Within r2SCAN with spin–orbit coupling, TlSr₂AcS₄ in P2/m, monoclinic is found to have a SOC-induced valence-band spin splitting of 0.00 meV, a valence-band linear Rashba/Dresselhaus spin-splitting coefficient of 0.00 eV Å, a conduction-band spin splitting of 0.00 meV and a conduction-band spin-splitting constant α of 0.00 eV Å. MoPtAl₂ in P4/mmm, tetragonal was studied in AM05+SOC, where its electronic density of states near the Fermi level (within about 0.2 eV) equals 0.675 states/eV per atom and its average electron speed at the Fermi level equals 3.476 10⁵ m/s. MoSe in P63/m was studied in DFT-r2SCAN, where its bulk modulus B0 equals 26 GPa. Within DFT-HSE06, CsRbNbI₆ in C2, monoclinic is found to have a largest sphere-integrated Nb moment magnitude of 0.79 Bohr magnetons. Si0.09375Ge0.90625/MgS0.5Se0.5 on Ge(110) was studied in HSE06 with spin–orbit coupling (remark: this method failed a lab check: barrier for electrons), where its band offset CBM(second layer) − CBM(first layer) equals 0.401 eV. Within DFT-HSE06, InSbTe₂ in R3̄m, rhombohedral is found to have a computed band gap of 0.00 eV. When undoped InSe (R3m) is measured, the band gap is 1.26 eV (300 K, Photoluminescence). Within DFT-HSE06, Pd on the Se site (site 1 of 2) in rhombohedral indium monoselenide (25% Pd doping) is found to have a computed width of the largest electronic gap close to EF of 0.231 eV and a computed E_LUMO − E_HOMO of 0.231 eV. Within r2SCAN+rVV10 with HSE06 band edges, Cr on the Bi site in bismuth iodide in P3̄1m, trigonal is found to have a full width at half maximum of the emission band at 300 K for hole capture at charge -1 of 0.43 eV. Sr2InSbSe5 in Cmc21 was studied in DFT-HSE06, where its computed band gap equals 1.48 eV. MnIr in I4₁/amd, tetragonal was studied in DFT-r2SCAN, where its mass density equals 14.91 g/cm^3, its cohesive energy of the solid equals 5.55 eV per atom and its DOS at the Fermi level equals 0.492 per eV per atom. Within r2SCAN+rVV10, a neutral Al-site vacancy in ordered Ga₀.₅Al₀.₅Sb in P4̄m2, tetragonal (Al-rich conditions) is found to have an energy of formation with atoms fixed at their unrelaxed positions of 3.28 eV. Within DFT-r2SCAN, B on the Si site next to Al on the Si site in α-quartz silicon dioxide is found to have an ε(-1/-2) − Ev of 2.82 eV. Ca₂In₃Ga₂ in C2/m, monoclinic was studied in DFT-r2SCAN, where its maximum ρλ over the transport axes equals 21.4 ×10⁻¹⁶ Ω m². When Li3Sb (Fm-3m) is measured, the band gap is 1.25 eV (β). When Li3Sb (Fm-3m) is measured, the smallest direct gap is 3.1 eV (film, optical). Within DFT-HSE06, Li3Sb in Fm-3m is found to have a computed minimum direct band gap of 3.03 eV, a computed Eg (with SOC) of 0.98 eV and a computed Eg^dir (with SOC) of 2.82 eV. Sr2AuAs in Fm-3m was studied in r2SCAN+rVV10, where its magnetic moment equals 0.00 Bohr magnetons per atom. CuAgAl2C2O2Cl8 in P1 (+1.5% uniaxial strain along [010], other dimensions held) was studied in DD-RSH-CAM, where its computed band gap equals 8.42 eV.